Computed values

With DFT-HSE06, we obtain for ordered In0.5Ga0.5P [P3m1] a calculated lowest direct band-gap energy E_dir of 1.505 eV. In experiments on In0.5Ga0.5P (alloy, F-43m), the band gap is 1.98 eV.
Calculations on ScYGaN3 [P3m1] with DFT-PBE yield a calculated lowest direct band-gap energy E_dir of 1.869 eV.
With DFT-PBE, we obtain for Pb2SSe [C2/m] a calculated lowest direct band-gap energy E_dir of 0.170 eV. When PbS0.5Se0.5 (alloy, Fm-3m) is measured, the band gap is 0.33 eV (300 K).
With HSE06@PBE, we obtain for C (carbon) [Fd-3m] (16 GPa) a calculated lowest direct band-gap energy E_dir of 7.061 eV. Measurements on C (diamond, Fd-3m) at ambient pressure find a smallest direct gap of 7.4 eV (300 K).
Calculations on Cs3TaO8 [I-42m] ((110) plane strained biaxially by +3%, remaining dimensions unchanged) with HSE06@PBE yield a calculated lowest direct band-gap energy E_dir of 5.403 eV.
Calculations on cubic perovskite KTO ((001) plane strained biaxially by +1.5%, remaining dimensions unchanged) with HSE06@PBE yield a calculated lowest direct band-gap energy E_dir of 4.482 eV. In the lab, unstrained KTaO3 (Pm-3m) shows a smallest direct gap of 4.15 eV (295 K, spectroscopic ellipsometry).
With HSE06@PBE, we obtain for zinc-blende gallium phosphide [F-43m] (2 GPa) a calculated lowest direct band-gap energy E_dir of 2.996 eV. Experimentally, GaP (zincblende, F-43m) at ambient pressure has a smallest direct gap of 2.8 eV (Γ15v to Γ1c).
With r2SCANh, we obtain for CaBr2 [Fm-3m] a calculated lowest direct band-gap energy E_dir of 5.014 eV.
With DFT-HSE06, we obtain for 3C-SiC [F-43m] (+4.5% uniaxial strain along [111], other dimensions held) a calculated lowest direct band-gap energy E_dir of 5.395 eV. As measured, unstrained SiC (cubic, F-43m) has a smallest direct gap of 6.0 eV (300 K).
With HSE06@PBE, we obtain for α-beryllium sulfate ((001) plane strained biaxially by +2%, remaining dimensions unchanged) a calculated lowest direct band-gap energy E_dir of 9.011 eV.
Calculations on defect chalcopyrite zinc thiogallate [I-4] with PBEsol+D3(BJ) yield a calculated lowest direct band-gap energy E_dir of 2.372 eV.
Calculations on PbNb2O6 (lead metaniobate) [P-31m] with HSE03 yield a calculated lowest direct band-gap energy E_dir of 3.238 eV.
Calculations on ordered Ba0.5Sr0.5Hf0.5Ti0.5O3 [Pmmm] with rev-vdW-DF2 yield a calculated lowest direct band-gap energy E_dir of 2.380 eV.
With PBE0@PBE, we obtain for GaBP2 [P-4m2] a calculated lowest direct band-gap energy E_dir of 1.685 eV.
Calculations on low cristobalite (silica) with DFT-PBEsol yield a calculated lowest direct band-gap energy E_dir of 5.552 eV. Experiment gives SiO2 (P42/mnm) an optical gap of 8.75 eV (single crystal, 290 K, optical absorption threshold).
Calculations on K2AuP [Cmcm] with PBEsol0 yield a calculated lowest direct band-gap energy E_dir of 1.974 eV.
With GW (G0W0@PBE), we obtain for LiCNS [P63mc] a calculated lowest direct band-gap energy E_dir of 7.143 eV.
With DFT-PBE, we obtain for Mg2ZnO3 [I4/mmm] (under biaxial strain of +0.75% in the (001) plane) a calculated lowest direct band-gap energy E_dir of 3.358 eV.
With DFT-HSE06, we obtain for antifluorite magnesium germanide [Fm-3m] (1.5 GPa) a calculated lowest direct band-gap energy E_dir of 1.945 eV. Experiment gives Mg2Ge (fluorite, Fm-3m) at ambient pressure a smallest direct gap of 1.6 eV (Γ15 to Γ1 transition, from optical spectra).
With GLLB-SC, we obtain for fluorite CdF2 [Fm-3m] (at 5 GPa) a calculated lowest direct band-gap energy E_dir of 6.700 eV. Experimentally, CdF2 (Fm-3m) at ambient pressure has a smallest direct gap of 8.7 eV.
Calculations on zinc-blende ZnSe [F-43m] (uniaxially strained by -2% along [001]) with GW (G0W0@PBE) yield a calculated lowest direct band-gap energy E_dir of 2.319 eV. Experiment gives unstrained ZnSe (F-43m) a band gap of 2.58 eV (298 K, direct).
Calculations on a two-dimensional structure of BiSbTe3 (biaxial strain ε_∥ = +1%) with DFT-PBE yield a calculated lowest direct band-gap energy E_dir of 1.028 eV.
With PBEsol0, we obtain for B2PSb [P-4m2] (at 4 GPa) a calculated lowest direct band-gap energy E_dir of 1.968 eV.
With DFT-HSE06, we obtain for 2H-CuAlO2 [P63/mmc] a calculated lowest direct band-gap energy E_dir of 3.969 eV.
Calculations on B3 aluminum arsenide with GW (G0W0@PBE) yield a calculated lowest direct band-gap energy E_dir of 2.962 eV. As measured, it has a smallest direct gap of 3.01 eV (300 K).
Calculations on wurtzite cadmium telluride [P63mc] with HSE03 yield a calculated lowest direct band-gap energy E_dir of 1.337 eV. Experiment gives CdTe (P63mc) a band gap of 1.47 eV (film, UV-Vis absorption).
With vdW-DF, we obtain for rock-salt calcium telluride (under biaxial strain of -3% in the (111) plane) a calculated lowest direct band-gap energy E_dir of 2.654 eV.
Calculations on antifluorite sodium oxide (uniaxially strained by -3% along [001]) with GW (G0W0@PBE) yield a calculated lowest direct band-gap energy E_dir of 3.744 eV.
With DFT-PBE, we obtain for the (11-20) surface of InGaZnO4 [R3m] (8.4 Å film) a calculated lowest direct band-gap energy E_dir of 1.444 eV. In the lab, bulk InGaZnO4 (R-3m) shows a band gap of 3.27 eV (powder, optical gap).
Calculations on SiS2-type beryllium chloride (under biaxial strain of +1% in the (100) plane) with DFT-HSE06 yield a calculated lowest direct band-gap energy E_dir of 8.153 eV.
With HSE06@PBE, we obtain for GeHf2O6 [C2] ((100) plane strained biaxially by +3.6%, remaining dimensions unchanged) a calculated lowest direct band-gap energy E_dir of 5.977 eV.
Calculations on SrHfS3 (strontium hafnium sulfide) [P4mm] with AM05 yield a calculated lowest direct band-gap energy E_dir of 1.178 eV.